According to r²SCAN, La3PuS4 (C2/m) has a Pu-projected spin moment magnitude from a calculation with spin-orbit coupling of 4.84 μ_B.

According to HSE06, 2H epsilon-gallium(II) selenide has a theoretical minimum direct band gap of 1.85 eV and a bandgap calculated with spin–orbit coupling (SOC) of 1.83 eV. As measured, GaSe (P-6m2) has a smallest direct gap of 2.13 eV (ε, single crystal, 4.2 K, magneto-optical absorption) and a band gap of 2.01 eV (hexagonal layered, 300 K, photoluminescence).

At the r2SCAN+D4 level, aluminium arsenite (R-3) shows a magnetic moment of 0.00 μ_B/atom.

According to r2SCAN+U+rVV10, Br8Cu2MnRb3 (P-3m1) has a V_zz(Cu) of -5.28 ×10²¹ V/m², an EFG asymmetry parameter η at the Cu site of 0.00, an abs(C_Q) for Cu of 28.1 MHz, a frequency of the uppermost Cu NQR line of 14.1 MHz, a V_zz(Mn) of -0.68 ×10²¹ V/m² and an EFG asymmetry parameter η at the Mn site of 0.00.

At the r²SCAN level, Ca2CuIr2 (Immm) shows a hyperbolic bandwidth of 0.25 eV and an average imaginary part of the interband relative permittivity (800–2500 nm) of 24.

According to r2SCAN+rVV10, C9H8BrIOSe (P21) has an electron effective mass m_n* (density of states) of 4.4 m0, an effective DOS N_c (T = 300 K) of 2.3e+20 cm^-3, a splitting between the lowest and second-lowest conduction bands of 0.00 eV, a m_h* of 4.1 m0, a density of states effective mass of holes of 3.8 m0 and an effective density of states for holes at T = 300 K of 1.9e+20 cm^-3.

At the WC level, Be3MgSe4 (P-43m) shows a theoretical energy band gap of 2.60 eV.

At the r2SCAN with spin–orbit coupling level, electrons in BaSr5Te6 (C2/m) shows a thermopower at 300 K for a doping level of 1e+18 cm⁻³ of -484 μV K⁻¹, a thermopower at 300 K for a doping level of 1e+19 cm⁻³ of -289 μV K⁻¹, a thermopower at 300 K for a doping level of 1e+20 cm⁻³ of -116 μV K⁻¹ and a thermopower at 300 K for a doping level of 1e+21 cm⁻³ of -25 μV K⁻¹.

According to r2SCAN+rVV10, Pm3Rb3S8Zr (R-3m) (remark: 4f levels left out) has an energy above hull (E_hull) of 18 meV/atom and a density of 3.92 g/cm³.

According to r2SCAN shifted to the HSE06 gap, NbO6PuSr2 (C2/m) has a theoretical blueshift of the absorption onset from the bandgap of 0.16 eV, a threshold energy for direct absorption of 10 per micrometer of 2.00 eV, an optical absorption coefficient for vertical transitions at a wavelength of 589 nm of 15 per μm and an ideal solar cell efficiency for a 0.5 μm thick absorber with direct absorption only of 24.2 %.

At the PBEsol level, Ag3CdIn4La4Mg4 (P-43m) shows a density of states N(E) averaged over approximately E_F ± 0.4 eV of 0.420 states/eV per atom.

According to r²SCAN, Y4PtSe2S (P2/m) has a reflectance at 450 nm of 26 %, a reflectance at 550 nm of 27 %, a reflectance at 633 nm of 26 % and a reflectance at 650 nm of 28 %.

At the r²SCAN level, MnSe4Ti (P2/m) shows a theoretical energy band gap of 0.00 eV.

At the r²SCAN level, Au3Sn6Sr2 (P-62m) shows a DOS at E_F with SOC of 0.35 per eV per atom.

At the r2SCAN+rVV10 level, Mn2O8Zn (P-3) shows a nearest-neighbour bond length d(Mn–O) of 1.56 Å and a nearest-neighbour bond length d(Zn–O) of 2.03 Å.

At the HSEsol level, GeTiO3 (P4mm) (at 4 GPa) shows an effective mass of electrons of 0.37 m0.